Simulation summary

At the r2SCAN level, orthorhombic GdNiO3 shows a J_s of 1.74 T. Measurements on GdNiO3 (Pnma) find a saturation moment per atom of 1.5 μB (powder, in a saturating field, 2 K, magnetization to 14 T). According to r2SCAN, Rb6ZrF12 (R-3) has a J_s of 0.055 T and a spin polarization P at the Fermi energy of -100 %. According to r2SCAN+U, Cd2CoNpO6 (cadmium cobalt neptunium oxide) (P21/c) has a J_s of 0.38 T. At the r2SCAN level, intermetallic UFe4Al8 (I4/mmm) shows a J_s of 0.13 T and a spin polarization P at the Fermi energy of 9 %. At the r2SCAN level, intermetallic Fe5Ir (P4/mmm) shows a J_s of 2.32 T and a spin polarization P at the Fermi energy of -39 %. According to r2SCAN+U, Co3 O16 P4 V1 (Pm) has a J_s of 0.087 T. At the r2SCAN+rVV10 level, CoTa2Se5 (cobalt tantalum selenide) (Cmcm) shows a J_s of 0.057 T and a spin polarization P at the Fermi energy of -58 %. According to r2SCAN, intermetallic Hf2Co2Ga (Immm) has a J_s of 0.23 T and a spin polarization P at the Fermi energy of 26 %. At the r2SCAN+rVV10 level, Tl2UZr2Se6 (thallium uranium zirconium selenide) (C2/m) shows a J_s of 0.14 T and a spin polarization P at the Fermi energy of 13 %. According to r2SCAN, La12Fe6Bi (Im-3) has a J_s of 0.052 T and a spin polarization P at the Fermi energy of -12 %. According to r2SCAN+U, Ag2NiPdF6 (silver nickel palladium fluoride) (P-1) has a J_s of 0.17 T. At the r2SCAN+U+rVV10 level, CsNa2TiBr6 (cesium sodium titanium bromide) (P1) shows a J_s of 0.037 T. According to r2SCAN+rVV10, KTl2TcBr8 (P2/m) has a J_s of 0.061 T and a spin polarization P at the Fermi energy of 77 %. At the r2SCAN+U level, Cs2Ba2NpO6 (cesium barium neptunium oxide) (C2/m) shows a J_s of 0.045 T. According to r2SCAN+U, Sr2MgPuO6 (P21/c) has a J_s of 0.17 T. At the r2SCAN+rVV10 level, Y7IrSe5 (yttrium iridium selenide) (Cmc21) shows a J_s of 0.015 T and a spin polarization P at the Fermi energy of 2 %.